Benchmark for ilmenite (FeTiO3)

Bulk modulus: calculated: RPBE, under hydrostatic pressure 145 GPa; DFT (LDA) 224 GPa; optB86b-vdW, under hydrostatic pressure 194 GPa; DFT-PBEsol 202 GPa; DFT-r2SCAN 200 GPa; PBE0 187 GPa; DFT-HSE06 186 GPa; r2SCAN+rVV10, under hydrostatic pressure 208 GPa; rev-vdW-DF2 190 GPa; HSEsol 201 GPa; r2SCAN+U, under hydrostatic pressure 182 GPa; r2SCAN+U, Reuss's bound at 300 K 174 GPa; MS2 230 GPa; RPBE 151 GPa | experiment: 177 GPa (ilmenite, isothermal, K' fixed at 4, high-pressure X-ray diffraction); 181 GPa (powder, synchrotron X-ray diffraction in a multi-anvil press); 170 GPa (ilmenite, 298 K)
Lattice constant a: calculated: LAK 5.134 Å; r2SCAN+D3 5.072 Å; HSEsol 5.036 Å; AM05 5.02 Å; optB86b-vdW 5.052 Å; r2SCANh 5.065 Å; DFT-r2SCAN 5.084 Å; vdW-DF-cx 5.037 Å; DFT (LDA) 4.966 Å; r2SCAN+rVV10 5.074 Å; rev-vdW-DF2 5.055 Å; DFT-PBE 5.084 Å; PBE0 5.077 Å; DFT-HSE06 5.077 Å | experiment: 5.093 Å (ilmenite); 5.087 Å (ilmenite, powder, hexagonal setting); 5.08 Å
Density: calculated: DFT-HSE06 4.8 g/cm³; DFT-PBE 4.79 g/cm³; DFT-r2SCAN 4.91 g/cm³; DFT-PBEsol 4.981 g/cm³; r2SCAN+rVV10 4.95 g/cm³ | experiment: 4.7 g/cm³ (ilmenite); 4.72 g/cm³ (ilmenite, from specific gravity); 4.75 g/cm³ (298 K); 4.8 g/cm³ (ilmenite, average for mineral)
Formation energy: calculated: optB88-vdW -2.474 eV/atom; RPBE -2.059 eV/atom; r2SCAN+U -2.593 eV/atom; revPBE+D3 -2.118 eV/atom; vdW-DF-cx -2.331 eV/atom; DFT-HSE06 -2.571 eV/atom; BEEF-vdW, with its ensemble's spread -2.238 eV/atom; DFT (LDA) -2.46 eV/atom; DFT-PBEsol -2.271 eV/atom; DFT-PBE -2.204 eV/atom; DFT-r2SCAN -2.541 eV/atom; PBE+U -2.722 eV/atom; B3LYP -2.682 eV/atom; PBE0 -2.589 eV/atom | experiment: -295.55 kcal/mol, or -2.5633 eV/atom (formation enthalpy, 298 K)
Volume: calculated: PBEsol, at 300 K with vibrations, on the crystal relaxed again in that 10.24 Å³/atom; RPBE 10.89 Å³/atom; DFT (LDA) 9.75 Å³/atom; PET-OMat-S (machine-learned potential) 10.92 Å³/atom; PBE0 10.51 Å³/atom; vdW-DF2 11.14 Å³/atom; r2SCAN+U 10.62 Å³/atom; DFT-PBE 10.52 Å³/atom; SevenNet-0 (machine-learned potential) 10.91 Å³/atom; DFT-r2SCAN 10.26 Å³/atom; PET-OMATPES (a learned potential that was trained on r2SCAN), at its own relaxed structure and not DFT's 10.27 Å³/atom; DFT-HSE06 10.5 Å³/atom; MACE-MPA-0 (machine-learned potential) 11.06 Å³/atom; DFT-PBEsol 10.1 Å³/atom | experiment: 10.53 Å³/atom (diffraction)
Lattice constant c: calculated: DFT-r2SCAN 13.76 Å; PBE0 14.13 Å; DFT-PBEsol 13.87 Å; MS2 13.11 Å; r2SCANh 14.05 Å; DFT-HSE06 14.13 Å; r2SCAN+D4 13.73 Å; DFT (LDA) 13.7 Å; vdW-DF3-opt2 13.94 Å; PBE+D3 13.95 Å; revPBE+D3 13.94 Å; r2SCAN+D3 13.7 Å; DFT-PBE 14.09 Å; r2SCAN+rVV10 13.7 Å | experiment: 14.085 Å (ilmenite, synthetic, X-ray diffraction); 14.03 Å (ilmenite); 14.13 Å (ilmenite); 14.18 Å (ilmenite, 298 K, neutron diffraction)
Highest zone-center phonon (calculated without LO-TO splitting): calculated: MACE-MPA-0 (machine-learned potential) 656.1 cm⁻¹; DFT-r2SCAN 612.8 cm⁻¹; DFT-PBEsol 615 cm⁻¹ | experiment: 681.7 cm⁻¹ (ilmenite, 300 K, Raman spectroscopy)